| formula | space group | case | theory | remark | result | measured |
|---|---|---|---|---|---|---|
| AgO6PtSr3 | R-3c, no. 167 | - | r2SCAN meta-GGA | - | formation energy -1.98 eV per atom | - |
| TiMnCoSn | F-43m | - | r2SCAN meta-GGA | - | phonon contribution to the Helmholtz free energy (T = 50 K) 29 meV atom⁻¹; phonon contribution to the Helmholtz free energy (T = 100 K) 24 meV atom⁻¹; phonon contribution to the Helmholtz free energy (T = 200 K) 4 meV atom⁻¹; phonon contribution to the Helmholtz free energy (T = 298 K) -27 meV atom⁻¹; phonon contribution to the Helmholtz free energy (T = 600 K) -166 meV atom⁻¹; phonon contribution to the Helmholtz free energy (T = 1000 K) -410 meV atom⁻¹ | - |
| Sc8Se | P-62m, no. 189 | - | r2SCAN meta-GGA | - | lattice parameter along the a axis 8.314 Å; unit cell dimension c 3.511 Å | - |
| Cu6Ga2N | Fm-3m, no. 225 | - | r2SCAN meta-GGA | doubtful | DOS within ~0.2 eV of E_F 0.385 states/eV per atom | - |
| B3Ir2 | P63/mmc, no. 194 | - | r2SCAN meta-GGA | - | imaginary part of the interband dielectric function at 0.5 eV 32; imaginary part of the interband dielectric function at 0.75 eV 38; imaginary part of the interband dielectric function at 1 eV 44; imaginary part of the interband dielectric function at 1.25 eV 42; imaginary part of the interband dielectric function at 1.5 eV 26; imaginary part of the interband dielectric function at 2 eV 17 | - |
| B2Ir3Sc(0001) | P6/mmm, no. 191 | top layer a half layer of ScB2, then 3 Ir | r2SCAN meta-GGA | - | surface energy 2.40 J/m2 | - |
| C5H6O4 | P-1, no. 2 | - | r2SCAN+rVV10 | - | formation energy -0.61 eV per atom | - |
| stannite-type Cu2HgSe4Sn | - | dilute limit of Ni doping | r2SCAN meta-GGA | it replaces Hg; with a chemical potential of -0.16 eV for the replaced atom | solution energy E_sol (elemental solute reference) 0.05 eV | - |
| Er2Ru3Si5 | Ibam, no. 72 | - | r2SCAN meta-GGA | - | color coordinate L* 72; color coordinate a* 1; b* coordinate in CIELAB colour space 0.00; chroma C* 1 | - |
| beta-BiKSe2 | - | - | BLYP | - | lattice parameter along the a axis 4.418 Å; unit cell dimension c 23.577 Å | a = 4.264, c = 23.029 Å (298 K, synchrotron powder diffraction) |
| La2Sn5 | Cmmm, no. 65 | - | r2SCAN meta-GGA | - | color coordinate L* 83; color coordinate a* 2; b* coordinate in CIELAB colour space 1; chroma C* 2 | - |
| tantalum dioxide (100)/SrN6 (011) stack | - | - | r2SCAN+rVV10 with HSE06 band edges | this method failed a lab check: a barrier's change between two metals on one substrate | Schottky barrier Φ_n 1.35 eV; Schottky barrier Φ_p 3.56 eV | - |